Calculated properties

IrRu5W2 [Amm2, no. 38] | HSE06 hybrid DFT | theoretical band gap E_g: 0.00 eV
Rb5CmO4 [Pmmn, no. 59] | HSE06 hybrid DFT | theoretical band gap E_g: 2.53 eV
KSi2N3 [Cmc21] | HSE06 hybrid DFT | theoretical band gap E_g: 5.06 eV
CdMgSe5Zn3 [R3m, no. 160] | HISS+SOC | theoretical band gap E_g: 2.38 eV
GaLaO6Te [P312, no. 149] | HSE06 hybrid DFT | theoretical band gap E_g: 5.16 eV
MnRhRuTa [F-43m, no. 216] | r2SCAN meta-GGA | theoretical band gap E_g: 0.00 eV
beta-InSe [P63/mmc], started as P63/mmc | GW (G0W0@HSE06) | theoretical band gap E_g: 1.55 eV; vs experiment: band gap = 1.34 eV (12 K, photoluminescence)
NdAlGe [I41md] | r2SCAN meta-GGA (remark: 4f levels left out) | theoretical band gap E_g: 0.00 eV
GeO8Si2Ti [Pm, no. 6] | GW (G0W0@r²SCAN) | theoretical band gap E_g: 3.56 eV
BaSrIn2Al2Te8 [P422] | r2SCAN meta-GGA | theoretical band gap E_g: 1.24 eV
Au2Pt [C2/m, no. 12], +2.4% uniaxial deformation along [100] | HSE06 hybrid DFT | theoretical band gap E_g: 0.00 eV
C5H5CoN2S2 [P21/c, no. 14] | HSE06 hybrid DFT | theoretical band gap E_g: 2.86 eV
Co8Hf2In3Ti3 [Pm-3m, no. 221] | r2SCAN meta-GGA | theoretical band gap E_g: 0.00 eV
Al2Ir3Mn [P-3m1, no. 164], parallel spins | DFT-LDA | theoretical band gap E_g: 0.00 eV
Bi16O25 [I-42m, no. 121] | HSE06 hybrid DFT | theoretical band gap E_g: 0.55 eV
rock-salt CZr [Fm-3m, no. 225], +3% (110) biaxial strain, out-of-plane dimension fixed | HSE06 hybrid DFT | theoretical band gap E_g: 0.00 eV
BaO12Sn4SrTi2 [I4mm, no. 107], +2% (001) biaxial strain, out-of-plane dimension fixed | HSE06 hybrid DFT | theoretical band gap E_g: 2.46 eV
Ba2Se3S [P1] | HISS | theoretical band gap E_g: 2.02 eV
Al2Se3 [Cmc21, no. 36], without spin polarization | r²SCAN+rVV10 | theoretical band gap E_g: 1.10 eV; vs experiment: Al2Se3 (wurtzite, P63mc): band gap = 3.1 eV (298 K)
rock-salt PbTe [Fm-3m] | GW (G0W0@r²SCAN) | theoretical band gap E_g: 1.24 eV; vs experiment: band gap = 0.32 eV (direct)
Ba2F10Mg3 [C2/m, no. 12] | HSE06 hybrid DFT | theoretical band gap E_g: 9.60 eV
La4Se3Zn [I4/mmm, no. 139] | HSE06 hybrid DFT | theoretical band gap E_g: 0.00 eV
Cd5Hg3Se6Te2 [R3m, no. 160], -0.75% uniaxial deformation along [1-100] | HISS | theoretical band gap E_g: 0.50 eV
SnTi2Se6 [C2/m] | HSE06 hybrid DFT | theoretical band gap E_g: 0.50 eV
PdS5Ta2 [C2/m, no. 12] | HSE06 hybrid DFT | theoretical band gap E_g: 0.00 eV
BN [F-43m] | r²SCAN+D4 | theoretical band gap E_g: 5.01 eV; vs experiment: band gap = 6.27 eV (β, indirect)
GeNbTa [I4mm, no. 107] | rVV10 | theoretical band gap E_g: 0.00 eV
C8H6IN3 [Pna21, no. 33] | r²SCAN+rVV10 | theoretical band gap E_g: 3.25 eV
AgLuMo2O8 [P-3m1, no. 164] | HSE06 hybrid DFT | theoretical band gap E_g: 5.06 eV; vs experiment: AgLuMo2O8 (scheelite-type, I41/a): band gap = 3.08 eV
CrRh2Si [Cmcm, no. 63] | HSE06 hybrid DFT | theoretical band gap E_g: 0.00 eV
Au3LaO12Sc4 [Im-3, no. 204] | HSE06 hybrid DFT | theoretical band gap E_g: 3.48 eV
F9O3V4 [P1, no. 1] | HSE06 hybrid DFT | theoretical band gap E_g: 2.59 eV